First-principles data

PbBaRa (space group Pnma) by HSE06 → volume 48 Å^3/atom
Ti3Hf (space group Pm-3m) by PET-OMAD-S (machine-learned potential) → volume 18 Å^3/atom
BiLaTe3 (space group C2/m) by r2SCAN+rVV10 → volume 38 Å^3/atom
zinc-blende AlAs (space group F-43m), +1% biaxial strain in the (111) plane by MS2 → volume 23 Å^3/atom; vs expt.: unstrained AlAs (F-43m): volume = 22.67 Å³/atom (diffraction)